Simulation summary

1. beta-MnS in F-43m: PBEsol local spin moment on Mn 3.62 μ_B; vs observed: ordered moment = 5 μB (β, for Mn, 4.7 K)
2. alpha-Mn<sub>2</sub>SiO<sub>4</sub>: BEEF-vdW local spin moment on Mn 4.18 μ_B; vs observed: ordered moment = 2.56 μB (tephroite, single crystal, for Mn, 20 K, M1 site, antiferromagnetic component, in applied magnetic field, polarized neutron diffraction)
3. hexagonal Mn<sub>2</sub>Mo<sub>3</sub>O<sub>8</sub> in P6<sub>3</sub>mc: AM05 local spin moment on Mn 3.86 μ_B, local spin moment on Mo 0.01 μ_B; vs observed: ordered moment = 4.3 μB (for Mn, 4.2 K, neutron powder diffraction)
4. mullite-type BiMn<sub>2</sub>O<sub>5</sub>: BLYP local spin moment on Mn 3.02 μ_B
5. tetragonal MnSn<sub>2</sub> in I4/mcm: r2SCAN+D4 local spin moment on Mn 3.52 μ_B; vs observed: ordered moment = 2.36 μB (CuAl2 (C16) type, for Mn, 77 K, neutron diffraction)